DFT results

diffusion Monte Carlo predicts that tetragonal BaC$_{2}$ (space group I4/mmm, tetragonal) (on the r2SCAN structure) has an atomisation energy per atom of 5.85 eV atom⁻¹. HSE06 predicts that Tl2Mn(H2P2O7)2·2H2O (space group P-1) has a clamped-ion dielectric permittivity ε(∞) of 2.55, a refractive index n of 1.60, a birefringence δ of 0.039, a R (below E$_{g}$) of 0.053 and an electronic contribution to the polarizability of 30.9 Å³ per formula unit. r²SCAN predicts that Mg$_{2}$HfZr$_{2}$ (space group I4/mmm, tetragonal) has a first-neighbor distance r(Mg–Mg) of 3.14 Å and a Hf–Zr nearest-neighbor distance of 3.15 Å. When YPt3 (Pm-3m) is measured, the volume is 16.93 Å³/atom (diffraction). r²SCAN gives L12 YPt3 (space group Pm-3m) a mean atomic volume of 17.2 Å3/atom. r²SCAN predicts that Ti$_{2}$Pt$_{2}$Cu$_{2}$ZnAl (space group P$\bar{4}$m2, tetragonal) has an interband part of Im ε(ω) at a photon energy of 0.5 eV of 9.3, an interband part of Im ε(ω) at a photon energy of 0.75 eV of 4.1, an interband part of Im ε(ω) at a photon energy of 1 eV of 25, an interband part of Im ε(ω) at a photon energy of 1.25 eV of 44, an interband part of Im ε(ω) at a photon energy of 1.5 eV of 30 and an interband part of Im ε(ω) at a photon energy of 2 eV of 20. HSE06 with spin–orbit coupling predicts that BiTeSe (space group C2/m, monoclinic) has an intrinsic Seebeck coefficient along the direction of highest electrical conductivity at 300 K of 94 μV K⁻¹, an intrinsic Seebeck coefficient along the direction of highest electrical conductivity at 600 K of 131 μV K⁻¹, an intrinsic Seebeck coefficient along the direction of highest electrical conductivity at 900 K of -178 μV K⁻¹, a 300 K undoped thermopower along the axis of second-highest σ of -49 μV K⁻¹, a 600 K undoped thermopower along the axis of second-highest σ of -138 μV K⁻¹ and a 900 K undoped thermopower along the axis of second-highest σ of 132 μV K⁻¹. r2SCAN+rVV10 gives Ba$_{4}$SbS$_{2}$ (space group Cmcm, orthorhombic) a plasma frequency of 0.35 eV, a √⟨v_F²⟩ of 1.64 ×10⁵ m/s, a figure of merit ρ$_{0λ}$ of 805 ×10⁻¹⁶ Ω m², a smallest principal plasma frequency of 0.31 eV, a plasma frequency along the direction where it is highest of 0.42 eV and a best-axis ρλ of 688 ×10⁻¹⁶ Ω m². r²SCAN gives a self-trapped hole (STH) in cubic BaSnO$_{3}$ a trapping energy E$_{trap}$ of 0.23 eV, a level energy relative to the VBM (E − E$_{VBM}$) of 0.97 eV and a lattice deformation energy of 0.74 eV. r2SCAN+U gives Sr2MgFeO6 (space group Fm-3m) a Sr 4d contribution to N(E$_{F}$) in states per eV per Sr atom of 0.031, a Fe 3d contribution to N(E$_{F}$) in states per eV per Fe atom of 0.013 and an O 2p contribution to N(E$_{F}$) in states per eV per O atom of 0.42. r²SCAN predicts that EuMgRuH6 (space group F-43m) has a highest-frequency H NQR line of 0.049 MHz. rVV10 gives AsOF (space group P$\bar{1}$, triclinic) (at 2 GPa) a softest optical mode frequency at q = 0 (negative if unstable) of -121.5 cm-1. r²SCAN predicts that Ca$_{2}$Ni$_{6}$P$_{5}$ (space group I4/mmm, tetragonal) has a mean atomic volume of 13.5 Å3/atom.